{"compound": "GdIn3O6", "space_group": "P2/c", "method": "r²SCAN", "remark": "the magnetic order is undecided", "largest local moment [Bohr magnetons]": 6.84, "saturation magnetic polarisation J_s [T]": 0.00, "energy of the lowest non-ferromagnetic order relative to the ferromagnetic state [meV per magnetic atom]": -2}
{"compound": "Li2FeTiO4", "space_group": "Cm", "method": "HSE06", "largest local moment [Bohr magnetons]": 3.39, "saturation magnetic polarisation J_s [T]": 0.00, "energy of the lowest non-ferromagnetic order relative to the ferromagnetic state [meV per magnetic atom]": -128}
{"compound": "MoNi4P", "space_group": "P4/nmm", "method": "r²SCAN", "remark": "the magnetic order is undecided", "largest local moment [Bohr magnetons]": 0.67, "saturation magnetic polarisation J_s [T]": 0.19, "magnitude of the spin polarization at the Fermi level [%]": 58, "energy of the lowest non-ferromagnetic order relative to the ferromagnetic state [meV per magnetic atom]": 1}
{"compound": "GeMn4P", "space_group": "Pnma", "method": "r²SCAN", "largest local moment [Bohr magnetons]": 3.79, "saturation magnetic polarisation J_s [T]": 0.23, "magnitude of the spin polarization at the Fermi level [%]": 29, "energy of the lowest non-ferromagnetic order relative to the ferromagnetic state [meV per magnetic atom]": -21}
{"compound": "Co3Ge3KLa", "space_group": "P4/nmm", "method": "r2SCAN+rVV10", "largest local moment [Bohr magnetons]": 1.20, "saturation magnetic polarisation J_s [T]": 0.00, "magnitude of the spin polarization at the Fermi level [%]": 0.00, "energy of the lowest non-ferromagnetic order relative to the ferromagnetic state [meV per magnetic atom]": -36}
{"compound": "Ba2YReO6", "space_group": "Fm-3m", "measured": "ordered moment = 0.47 μB (powder, for Re, 6 K, elastic neutron scattering)", "method": "r²SCAN", "remark": "the magnetic order is undecided", "largest local moment [Bohr magnetons]": 0.93, "saturation magnetic polarisation J_s [T]": 0.16, "magnitude of the spin polarization at the Fermi level [%]": 100, "energy of the lowest non-ferromagnetic order relative to the ferromagnetic state [meV per magnetic atom]": 1}
{"compound": "F3O3Ta2", "space_group": "Pmmm", "method": "r²SCAN", "remark": "the magnetic order is undecided", "largest local moment [Bohr magnetons]": 0.05, "saturation magnetic polarisation J_s [T]": 0.02, "magnitude of the spin polarization at the Fermi level [%]": 2, "energy of the lowest non-ferromagnetic order relative to the ferromagnetic state [meV per magnetic atom]": 0.4}
{"compound": "Sc2CrMoN5", "space_group": "P3m1", "method": "r²SCAN", "largest local moment [Bohr magnetons]": 2.32, "energy of the lowest non-ferromagnetic order relative to the ferromagnetic state [meV per magnetic atom]": -126}